DFT results

Pd3Na2O4 [Immm], absolute temperature 300 K by r2SCAN => phonon frequency at which cumulative κ_lat reaches 50% of the total 91 cm-1, phonon frequency at which cumulative κ_lat reaches 90% of the total 174 cm-1
Pr2Tl [Pmmn] by r2SCAN => bulk modulus 48 GPa
Sn7GeAs8Se8 [P2] by LDA => E_f -0.13 eV per atom
Al4C2SeS [I-4], substitutional Mg impurity at the Al site by r²SCAN with HSE06 band edges => FWHM at 300 K of the luminescence from electron capture by a centre of charge 0 0.34 eV
Al2Ni2Ge2O9 [P-3c1] by r²SCAN+U => volume 9.2 A^3/atom
Ga10PdSr2 [I4/mmm] by r2SCAN => plasma frequency 4.73 eV, root-mean-square Fermi velocity 7.72 ×10⁵ m/s, resistivity–mean free path product (ρλ) 18.0 ×10⁻¹⁶ Ω m², minimum plasma frequency 2.84 eV, maximum plasma energy ħω_p 5.43 eV, ρλ product along the best axis 14.0 ×10⁻¹⁶ Ω m²
ordered ZnSe0.8S0.2 [R3m], electrons in the conduction band by r²SCAN with spin–orbit coupling => peak thermoelectric power factor per relaxation time at 300 K 1.5 ×10¹⁰ W/(m K² s), peak thermoelectric power factor per relaxation time at 600 K 4.1 ×10¹⁰ W/(m K² s), peak thermoelectric power factor per relaxation time at 900 K 7.2 ×10¹⁰ W/(m K² s)
CaSrSiB2O7 [Cmm2], ion: Mn2+ by a hybrid's calculation of manganese's light (HSE06 ΔSCF on r²SCAN+U's structure, scaled to measurement) => Mn²⁺ photoluminescence (PL) energy 2.09 eV